indium aluminum nitride (In$_3$AlN$_4$) [Cm, No. 8], at 300 K by DFT-r2SCAN -> κ$_{lat}$ (a axis) 53 W m-1 K-1, lattice thermal conductivity κ$_l$ in the b direction 68 W m-1 K-1, κ$_L$ along c 56 W m-1 K-1
cadmium manganese bromide (CdMn$_3$Br$_8$) [R$\bar{3}$m, No. 166], at 300 K by r²SCAN+U+rVV10 -> κ$_{lat}$ (a axis) 2.5 W m-1 K-1, lattice thermal conductivity κ$_l$ in the b direction 2.5 W m-1 K-1, κ$_L$ along c 0.67 W m-1 K-1
cadmium thiogallate (CdGa$_2$S$_4$), at 600 K by DFT-r2SCAN -> κ$_{lat}$ (a axis) 3.2 W m-1 K-1, lattice thermal conductivity κ$_l$ in the b direction 3.2 W m-1 K-1, κ$_L$ along c 3.3 W m-1 K-1
Ra$_2$H$_2$Te [I4/mmm, No. 139], at 300 K by r²SCAN+rVV10 -> κ$_{lat}$ (a axis) 3.0 W m-1 K-1, lattice thermal conductivity κ$_l$ in the b direction 3.0 W m-1 K-1, κ$_L$ along c 1.8 W m-1 K-1
AlVSbO6 [P42nm], at 300 K by r²SCAN+U -> phonon thermal conductivity 21 W m-1 K-1, phonon thermal conductivity of the isotopically pure crystal 21 W m-1 K-1, κ$_{lat}$ (grain size 100 nm) 11 W m-1 K-1, lattice thermal diffusivity (D$_{lat}$) 7.3 mm²/s, C$_V$ 2.85 MJ/(m³ K), heat-capacity-weighted anharmonic linewidth-to-frequency ratio in percent 0.95
yttrium bismuth oxide (Y$_3$Bi$_5$O$_{12}$) [I$\bar{4}$3m, No. 217], at 300 K by DFT-r2SCAN -> phonon thermal conductivity 1.2 W m-1 K-1, phonon thermal conductivity of the isotopically pure crystal 1.2 W m-1 K-1, κ$_{lat}$ (grain size 100 nm) 1.0 W m-1 K-1, lattice thermal diffusivity (D$_{lat}$) 0.60 mm²/s, C$_V$ 2.06 MJ/(m³ K), heat-capacity-weighted anharmonic linewidth-to-frequency ratio in percent 5.5
V$_2$GaC MAX phase, at 600 K by DFT-r2SCAN (remark: metallic, and in good metals electrons carry most of the heat; by r2SCAN, their part is 34 W/(m K) at 300 K; the lattice part leaves out scattering by electrons, so may be too high) -> κ$_{lat}$ (a axis) 12 W m-1 K-1, lattice thermal conductivity κ$_l$ in the b direction 12 W m-1 K-1, κ$_L$ along c 6.5 W m-1 K-1
MgGaAlTeSe$_3$ [P1, No. 1], at 300 K by r²SCAN+rVV10 -> phonon thermal conductivity 6.6 W m-1 K-1, phonon thermal conductivity of the isotopically pure crystal 6.8 W m-1 K-1, κ$_{lat}$ (grain size 100 nm) 3.5 W m-1 K-1, lattice thermal diffusivity (D$_{lat}$) 4.6 mm²/s, C$_V$ 1.43 MJ/(m³ K), heat-capacity-weighted anharmonic linewidth-to-frequency ratio in percent 0.83
Ca3Mg2Cu2Sb4 [P-3m1], at 300 K by r²SCAN+rVV10 -> κ$_{lat}$ (a axis) 3.8 W m-1 K-1, lattice thermal conductivity κ$_l$ in the b direction 3.8 W m-1 K-1, κ$_L$ along c 1.6 W m-1 K-1
GeSi$_2$As$_3$ [C2/m, No. 12], at 600 K by r²SCAN+rVV10 -> phonon thermal conductivity 9.3 W m-1 K-1, phonon thermal conductivity of the isotopically pure crystal 9.4 W m-1 K-1, κ$_{lat}$ (grain size 100 nm) 5.3 W m-1 K-1, lattice thermal diffusivity (D$_{lat}$) 5.4 mm²/s, C$_V$ 1.73 MJ/(m³ K), heat-capacity-weighted anharmonic linewidth-to-frequency ratio in percent 0.99
CaNi$_3$(P$_2$O$_7$)$_2$ [P2$_1$/c, No. 14], at 600 K by r²SCAN+U -> phonon thermal conductivity 2.0 W m-1 K-1, phonon thermal conductivity of the isotopically pure crystal 2.0 W m-1 K-1, κ$_{lat}$ (grain size 100 nm) 1.8 W m-1 K-1, lattice thermal diffusivity (D$_{lat}$) 0.61 mm²/s, C$_V$ 3.25 MJ/(m³ K), heat-capacity-weighted anharmonic linewidth-to-frequency ratio in percent 4.0
Mn2SnS6 [C2/m], at 600 K by r²SCAN+rVV10 -> phonon thermal conductivity 6.6 W m-1 K-1, phonon thermal conductivity of the isotopically pure crystal 6.6 W m-1 K-1, κ$_{lat}$ (grain size 100 nm) 4.5 W m-1 K-1, lattice thermal diffusivity (D$_{lat}$) 3.2 mm²/s, C$_V$ 2.02 MJ/(m³ K), heat-capacity-weighted anharmonic linewidth-to-frequency ratio in percent 1.9
HfPN$_3$ [C2/c, No. 15], at 600 K by DFT-r2SCAN -> phonon thermal conductivity 4.4 W m-1 K-1, phonon thermal conductivity of the isotopically pure crystal 4.4 W m-1 K-1, κ$_{lat}$ (grain size 100 nm) 3.4 W m-1 K-1, lattice thermal diffusivity (D$_{lat}$) 1.3 mm²/s, C$_V$ 3.29 MJ/(m³ K), heat-capacity-weighted anharmonic linewidth-to-frequency ratio in percent 2.7
vanadium oxide (VO$_2$) [C2/c, No. 15], at 300 K by r²SCAN+U -> phonon thermal conductivity 15 W m-1 K-1, phonon thermal conductivity of the isotopically pure crystal 15 W m-1 K-1, κ$_{lat}$ (grain size 100 nm) 9.5 W m-1 K-1, lattice thermal diffusivity (D$_{lat}$) 5.9 mm²/s, C$_V$ 2.53 MJ/(m³ K), heat-capacity-weighted anharmonic linewidth-to-frequency ratio in percent 1.0 [measured: VO2 (P21/c): thermal conductivity 3.5 W/(m K) (polycrystal, 99% dense, 295 K, laser flash)]
B$_2$O$_3$-I, at 600 K by DFT-r2SCAN -> phonon thermal conductivity 5.2 W m-1 K-1, phonon thermal conductivity of the isotopically pure crystal 5.3 W m-1 K-1, κ$_{lat}$ (grain size 100 nm) 4.8 W m-1 K-1, lattice thermal diffusivity (D$_{lat}$) 1.5 mm²/s, C$_V$ 3.44 MJ/(m³ K), heat-capacity-weighted anharmonic linewidth-to-frequency ratio in percent 2.6
Zr$_2$N$_2$S [P$\bar{3}$m1, No. 164], at 600 K by DFT-r2SCAN -> phonon thermal conductivity 7.5 W m-1 K-1, phonon thermal conductivity of the isotopically pure crystal 7.6 W m-1 K-1, κ$_{lat}$ (grain size 100 nm) 5.8 W m-1 K-1, lattice thermal diffusivity (D$_{lat}$) 2.8 mm²/s, C$_V$ 2.65 MJ/(m³ K), heat-capacity-weighted anharmonic linewidth-to-frequency ratio in percent 2.2
AgAlGeSe$_4$ [I$\bar{4}$, No. 82], at 600 K by r²SCAN+rVV10 -> phonon thermal conductivity 0.89 W m-1 K-1, phonon thermal conductivity of the isotopically pure crystal 0.89 W m-1 K-1, κ$_{lat}$ (grain size 100 nm) 0.67 W m-1 K-1, lattice thermal diffusivity (D$_{lat}$) 0.55 mm²/s, C$_V$ 1.60 MJ/(m³ K), heat-capacity-weighted anharmonic linewidth-to-frequency ratio in percent 5.4
CsB3O5 [P212121], at 300 K by DFT-r2SCAN -> κ$_{lat}$ (a axis) 0.98 W m-1 K-1, κ$_L$ along c 1.2 W m-1 K-1
K2BaTa2O7 [I4/mmm], at 600 K by DFT-r2SCAN -> phonon thermal conductivity 3.1 W m-1 K-1, phonon thermal conductivity of the isotopically pure crystal 3.1 W m-1 K-1, κ$_{lat}$ (grain size 100 nm) 2.6 W m-1 K-1, lattice thermal diffusivity (D$_{lat}$) 1.2 mm²/s, C$_V$ 2.65 MJ/(m³ K), heat-capacity-weighted anharmonic linewidth-to-frequency ratio in percent 4.7
barium zirconium nitride (BaZrN$_2$) [P4/nmm, No. 129], at 600 K by DFT-r2SCAN -> κ$_{lat}$ (a axis) 3.0 W m-1 K-1, lattice thermal conductivity κ$_l$ in the b direction 3.0 W m-1 K-1, κ$_L$ along c 1.7 W m-1 K-1
orthorhombic FeKBr3 [Pnma], at 300 K by r²SCAN+U+rVV10 -> phonon thermal conductivity 0.95 W m-1 K-1, phonon thermal conductivity of the isotopically pure crystal 0.95 W m-1 K-1, κ$_{lat}$ (grain size 100 nm) 0.83 W m-1 K-1, lattice thermal diffusivity (D$_{lat}$) 0.64 mm²/s, C$_V$ 1.48 MJ/(m³ K), heat-capacity-weighted anharmonic linewidth-to-frequency ratio in percent 4.0